## RbTlC4O4 in #12
a learned potential, which relaxed it where DFT didn't results
MLIP equilibrium volume V_0: 16.58 A^3/atom
formation energy E_f from a purely MLIP-based relaxation: -0.831 eV per atom
energy above hull after MLIP-only relaxation: 340 meV atom⁻¹

## arsenopyrite-type RuAsS
PBEsol results
calculated density: 7.233 g cm⁻³
average nearest-neighbour interatomic distance: 2.326 Å
cell length a: 5.886 Å
unit cell dimension b: 5.872 Å
unit-cell edge length c: 5.934 Å
conventional unit-cell parameter β: 111.3 degrees
measured: density = 7.08 g/cm³ (ruarsite), a = 5.945, b = 5.92, c = 6.025 Å (X-ray powder diffractometry, on the paper's own axes)

## Li2Mg4Hf9N14 in #166
r2SCAN+rVV10 results
solar absorption efficiency of a flat surface: 65 %
localized surface plasmon resonance quality factor −ε_1/ε_2 at 633 nm: 0.00
optical reflectance for 633 nm light: 40 %
T_vis (daylight, 10 nm thick film): 48 %
difference in reflectivity between polarization directions at a wavelength of 633 nm: 6 points
plasma frequency anisotropy ω_p,mid/ω_p,max along the principal axes: 1

## Pb2MgTeO6 in #146
r2SCAN results
E_form: -1.62 eV per atom